Crystal, Space group, Method, Result, observed
Zr3Ni8Au, P3m1, DFT (r2SCAN), magnetic polarization J 0.014 T; DOS spin polarization at E_F 1 %, -
RbLiVCl6, P312, r2SCAN+U+rVV10, magnetic polarization J 0.047 T, -
MnPtGa, P-6m2, DFT (r2SCAN), magnetic polarization J 1.06 T; DOS spin polarization at E_F -20 %, "MnPtGa (P63/mmc): saturation moment per atom = 1.1 μB (single crystal, 2 K, SQUID-VSM magnetometry)"
Ca3Zn, Cmcm, DFT (r2SCAN), magnetic polarization J 0.025 T; DOS spin polarization at E_F 2 %, -
KEuSiS4, P2_1/m, DFT (r2SCAN), magnetic polarization J 0.40 T; DOS spin polarization at E_F 89 %, -
Gd3TaO7, Cmcm, DFT (r2SCAN), magnetic polarization J 0.55 T, -
TiCoIrSn, F-43m, DFT (r2SCAN), magnetic polarization J 0.38 T, -
V12CrGe3, Pmmm, DFT (r2SCAN), magnetic polarization J 0.058 T; DOS spin polarization at E_F -16 %, -
Co7Si, Fm-3m, DFT (r2SCAN), magnetic polarization J 1.55 T; DOS spin polarization at E_F -33 %, -
La11V4O26, P-1, DFT (r2SCAN), magnetic polarization J 0.018 T; DOS spin polarization at E_F 100 %, -
Y7Ni2Se2, Imm2, DFT (r2SCAN), magnetic polarization J 0.053 T; DOS spin polarization at E_F 29 %, -
Rb3Co2PaO6, C2/m, r2SCAN+U, magnetic polarization J 0.38 T, -